Computed values

formula, symmetry, case, functional, result, lab value
GaIn3As3P under −1.2% strain, -, -, "golden rule on k·p from HSE with spin-orbit coupling, exact exchange interpolated by composition", bimolecular recombination coefficient B 0.803 10⁻¹⁰ cm³/s, -
BaCuTe2, P4/nmm, -, PBE, calculated density 6.34 g/cc; E_compound − E_competing phases 81 meV/atom; cohesive energy Ec 3.42 eV/atom; electronic DOS g(EF) 0.19 per eV per atom, -
MgO, Fm-3m, at 3 GPa, PET-OMAD-S (machine-learned potential), volume 9.2 A^3/atom, "MgO (Fm-3m) at ambient pressure: volume 9.35 Å³/atom (300 K, diffraction)"
TiRh2Pd2, #65, -, r2SCAN, G-modulus 103 GPa; Young's modulus 267 GPa, -
LaB2, #191, -, r2SCAN, total magnetic moment per atom 0.00 μB per atom, -
LuMnCo4, #216, -, r2SCAN, total magnetic moment per atom 1.68 μB per atom, -
Fe2SiSe4, #111, -, r2SCAN, maximum magnetic moment on an individual atom 3.22 μ_B; magnetisation μ0M 0.00 T; energy of the lowest non-ferromagnetic order relative to the ferromagnetic state -169.7 meV per magnetic atom, "Fe2SiSe4 (olivine-type orthorhombic, Pnma): ordered moment 4.04 μB (for Fe, 80 K, powder neutron diffraction)"
LiBO2, #29, -, GW (G0W0 from r2SCAN), computed band gap 11.63 eV, LiBO2 (P21/c): optical gap 7.56 eV (vacuum-UV transmission cutoff)
NbRu3H, #221, -, r2SCAN, volume 12.0 A^3/atom, -
TiNbSi4, #22, "neutral v_Si center (10-fold site), 36-atom cell", PBEsol, average DOS within approximately ±0.4 eV of the Fermi level 0.350 states/eV per atom, -
CaPtAs, #109, -, "PET-OMAD, quasi-harmonic to first order (on a structure that the potential relaxed and DFT didn't)", average linear thermal expansion coefficient at 300 K (machine-learning potential) 15.8 ppm/°C; a-axis CTE at 300 K (MLIP) 7.1 ppm/°C; coefficient of thermal expansion in the b direction at 300 K calculated with a machine learning interatomic potential 7.1 ppm/°C; MLIP-predicted c-axis CTE at 300 K 33.2 ppm/°C, -
LaPdGe, #44, -, "PBEsol, at 300 K with vibrations", "finite-temperature volume V at 300 K (DFT-PBEsol, vibrations included) 21.43 A^3/atom", -
γ′-Fe3PdN, -, "double counting: fixed, kelvin: 600", PBEsol+DMFT at 600 K with a fixed double counting, "smaller of the magnetic-ion shares of the valence and conduction band edge states in DMFT, taken as 0 when no gap exists or a wide band sets it 0.0 %", -
ε-FeSi, #198, -, PBEsol, Voigt–Reuss–Hill shear modulus 152.6 GPa; modulus of elasticity (Hill average) 377.9 GPa; elastic constant C11 422.9 GPa; elastic constant C12 149.1 GPa; elastic constant C44 164.1 GPa; Poisson's ratio (Voigt–Reuss–Hill average) 0.238, "shear modulus 116.5 GPa (ultrasonic interferometry with synchrotron X-rays), Young's modulus 310 GPa, C11 316.7 GPa (single crystal, 300 K), C12 113 GPa (single crystal, 300 K), C44 125.2 GPa (single crystal, 300 K)"
PdGaSi, F-43m, -, isotropic Eliashberg theory in PBEsol, isotropic Eliashberg Tc 2.4 K, -
NaSn2S, #166, -, r2SCAN+rVV10, formation energy -0.59 eV/atom, -